Calculated properties

crystal & symmetry & system & observed & method & result \\
\hline
KBi$_2$ & Fd$\bar{3}$m, no. 227 & - & - & PBEsol & minimum optical phonon frequency ω$_{min}$ at the Γ point (imaginary modes negative) 38.51 cm⁻¹; average linear CTE at 300 K 22.25 ppm/K; heat-capacity-weighted average of the mode Grüneisen parameters at 300 K 1.958; constant-pressure heat capacity at 300 K 78.03 J/(mol K); entropy at 298.15 K 168.51 J/(mol K) \\
IrBe$_2$Zn & Fm$\bar{3}$m, no. 225 & element: Zn & - & a learned potential, harmonic, on a structure that the potential relaxed and DFT didn't & edge ratio ν$_{high}$/ν$_{low}$ of the lowest-lying vibrational band gap predicted by an ML potential (1 for a gapless spectrum) 1.85; E$_{ZP}$ (ML potential) 50.5 meV atom⁻¹; vibrational entropy at 298 K from a machine-learning potential 103.2 J/(mol K); MLIP-predicted mean zinc phonon frequency 164 cm⁻¹; MLIP-predicted per-axis RMS thermal displacement of Zn atoms at 298 K 0.081 Å \\
LiTi$_3$N$_4$ & Cmmm, no. 65 & - & - & PBEsol, quasi-harmonic to first order, at constant pressure & molar heat capacity C$_p$ at 300 K using the PBEsol functional 147.2 J/(mol K) \\
MgMnAlH$_6$ & P4/nmm, no. 129 & - & - & PBEsol, harmonic & edge ratio ν$_{high}$/ν$_{low}$ of the lowest-frequency vibrational band gap calculated with PBEsol (1 if no gap opens) 1.05; PBEsol zero-point energy 151.2 meV atom⁻¹; phonon entropy at 298 K calculated with the PBEsol functional 92.7 J/(mol K); constant-volume heat capacity at 298 K (PBEsol, harmonic approximation) 109.8 J/(mol K) \\
anti-Th3P4-type Pr$_4$As$_3$ & - & - & - & PBEsol, quasi-harmonic to first order, at constant pressure, with the electrons' part, if any & molar heat capacity C$_p$ at 300 K using the PBEsol functional 176.4 J/(mol K) \\
MgCdS$_2$ & R3m, no. 160 & - & - & PET-OMAD-S (machine-learned potential) & minimum optical phonon frequency ω$_{min}$ at the Γ point (imaginary modes negative) 57.52 cm⁻¹; average linear CTE at 300 K 5.055 ppm/K; heat-capacity-weighted average of the mode Grüneisen parameters at 300 K 0.553; constant-pressure heat capacity at 300 K 90.68 J/(mol K); entropy at 298.15 K 124.52 J/(mol K) \\
zinc-blende ZnS & F-43m & at 10 GPa & ZnS (sphalerite, F-43m) at ambient pressure: heat capacity 46 J/(mol K), standard entropy 57.7 J/(mol K) (298.15 K); ZnS (zincblende, F-43m) at ambient pressure: Grüneisen parameter -0.14 (low-temperature limit, from thermal expansion) & LDA & heat-capacity-weighted average of the mode Grüneisen parameters at 300 K 0.278; constant-pressure heat capacity at 300 K 43.24 J/(mol K); entropy at 298.15 K 54.90 J/(mol K) \\
Ti$_4$NiH$_5$ & Imm2, no. 44 & element: H & - & a learned potential, harmonic, on a structure that the potential relaxed and DFT didn't & edge ratio ν$_{high}$/ν$_{low}$ of the lowest-lying vibrational band gap predicted by an ML potential (1 for a gapless spectrum) 3.48; E$_{ZP}$ (ML potential) 138.4 meV atom⁻¹; vibrational entropy at 298 K from a machine-learning potential 159 J/(mol K); MLIP-predicted mean hydrogen phonon frequency 1291 cm⁻¹ \\
B1 rubidium fluoride (RbF) & - & - & linear thermal expansion coefficient 34 10⁻⁶/K (NaCl structure, 298 K, dilatometer), Grüneisen parameter 1.41 (298.15 K, thermodynamic), heat capacity 50.2 J/(mol K) (283 K), standard entropy 75 J/(mol K) (cubic, 298 K) & PBE & average linear CTE at 300 K 37.81 ppm/K; heat-capacity-weighted average of the mode Grüneisen parameters at 300 K 1.682; constant-pressure heat capacity at 300 K 51.06 J/(mol K); entropy at 298.15 K 83.34 J/(mol K) \\
Na5GeP3O12 & R32 & - & - & PET-MAD, harmonic, at constant volume, on a structure that the potential relaxed and DFT didn't & harmonic heat capacity at 298 K by a learned potential 370 J/(mol K) \\
SrPd$_9$Sb$_2$P$_3$ & P6$_3$/mmc, no. 194 & element: Sr & - & a learned potential, harmonic, at constant volume, on a structure that the potential relaxed and DFT didn't & harmonic heat capacity at 298 K by a learned potential 351 J/(mol K) \\
orthorhombic NiGe & Pnma & - & - & PET-OMAD, quasi-harmonic to first order, at constant pressure (on a structure that the potential relaxed and DFT didn't) & heat capacity at constant pressure at 300 K by a learned potential 47.8 J/(mol K) \\
NaFe$_2$F$_6$ & P312, no. 149 & - & - & a learned potential, quasi-harmonic to first order, at constant pressure, on a structure that the potential relaxed and DFT didn't & heat capacity at constant pressure at 300 K by a learned potential 196.2 J/(mol K) \\
lithium sodium sulfate (NaLiSO$_4$) & I$\bar{4}$, no. 82 & - & - & PBEsol, harmonic & edge ratio ν$_{high}$/ν$_{low}$ of the lowest-frequency vibrational band gap calculated with PBEsol (1 if no gap opens) 1.5; PBEsol zero-point energy 84.8 meV atom⁻¹; phonon entropy at 298 K calculated with the PBEsol functional 141.4 J/(mol K) \\
Hf$_3$ScB$_8$ & P6/mmm, no. 191 & - & - & PBEsol & average linear CTE at 300 K 4.839 ppm/K; heat-capacity-weighted average of the mode Grüneisen parameters at 300 K 1.333; constant-pressure heat capacity at 300 K 192.2 J/(mol K); entropy at 298.15 K 155.9 J/(mol K) \\
BaPtC$_3$ & P6/mmm, no. 191 & - & - & r²SCAN, harmonic & ω$_{upper}$/ω$_{lower}$ of the lowest phonon gap (r2SCAN, 1 if none) 1; phonon zero-point energy computed with the r2SCAN functional 103.4 meV atom⁻¹; harmonic vibrational entropy at 298 K from r2SCAN 108.0 J/(mol K) \\